Computed values

| Crystal | Space group | Case | experiment | Method | Remark | Result |
|---|---|---|---|---|---|---|
| orthorhombic CuY2Se | Cmcm | - | - | r²SCAN | - | width of hyperbolic range 0.00 eV; mean interband ε2 from 800 to 2500 nm 31 |
| trigonal Ru2Mo3V4 | P-3m1 | at p = 8 GPa | - | PET-OMat-S (machine-learned potential) | - | volume 13.8 Å³ per atom |
| rhombohedral Au3SbS3 | R3c | substitutional arsenic impurity at the sulfur site | - | r2SCAN with HSE06 band edges | - | zero phonon line (electron capture at charge 0) 1.05 eV; relaxation energy (electron capture at charge 0) 0.24 eV; mean phonon energy (electron capture at charge 0) 14 meV; lower bound on the Huang Rhys factor (electron capture at charge 0) 16.5; classical barrier to nonradiative capture (electron capture at charge 0) 0.69 eV; emission peak if radiative (electron capture at charge 0) 0.81 eV |
| orthorhombic SnPa2CoO8 | Cmmm | - | - | HSE | - | theoretical least direct gap 4.30 eV; theoretical band gap with spin-orbit coupling 4.08 eV |
| orthorhombic Ce2LiKSe4 | Cmcm | - | - | r2SCAN+rVV10 | - | volume 28.6 Å³ per atom |
| triclinic Nb3Y11O24 | P1 | CB electrons | - | HSE06 + spin-orbit coupling | The electrons are so heavy that they may hop rather than move in bands, which the calculation assumes | Seebeck coefficient at 300 K (doping 1e+18 per cm³) -694 μV/K; Seebeck coefficient at 300 K (doping 1e+19 per cm³) -496 μV/K; Seebeck coefficient at 300 K (doping 1e+20 per cm³) -297 μV/K; Seebeck coefficient at 300 K (doping 1e+21 per cm³) -87 μV/K |
| monoclinic PtZrHfSe6 | Cm | - | - | r2SCAN+rVV10 | - | formation energy -1.14 eV per atom |
| A15 Nb3Te | - | - | - | r²SCAN | - | shear modulus 92 GPa; Young's modulus 235 GPa |
| cubic hafnium(IV) nitride | I-43d | - | band gap 2.05 eV (soft X-ray absorption and emission spectroscopy) | r2SCANh | - | theoretical band gap 1.96 eV |
| Cs2LiRhCl6 | P-3m1 | - | - | GGA-PBEsol | - | bulk modulus 13 GPa |
| cubic ordered Mg0.25Zn0.75Se | P-43m | magnesium vacancy (v(Mg)) diffusion, ion charge: 2, path: the easiest | - | r2SCAN on a learned potential's paths | - | migration barrier by its own sites alone 1.66 eV |
| amorphous C0.95H0.05 (3.084 g/cm3) | - | - | - | r2SCAN+rVV10 | a learned potential made the glass; the glass is under strong stress | pressure 11.7 GPa |
| tetragonal CoNiCaF6 | P42nm | - | - | r2SCAN+U | - | gap slope with pressure -13.2 meV/GPa; theoretical gap slope with log volume 1.32 eV; theoretical least direct gap slope with log volume 1.23 eV; log moment slope with log volume 0.04; hydrostatic bulk modulus 99.9 GPa |
| orthorhombic Ru10Nb3Hf3B4 | Amm2 | - | - | r²SCAN | - | electrons per atom (filled shells, B 2p) 2.4; band centre from the Fermi level (filled shells, B 2p) -4.30 eV |
| tetragonal Co8CrLaSi4 | I4/mcm | - | - | r²SCAN | - | volume 12.5 Å³ per atom |
| CaCuAuP | P4/nmm | - | - | r²SCAN | - | states at the Fermi level 0.35 per eV per atom |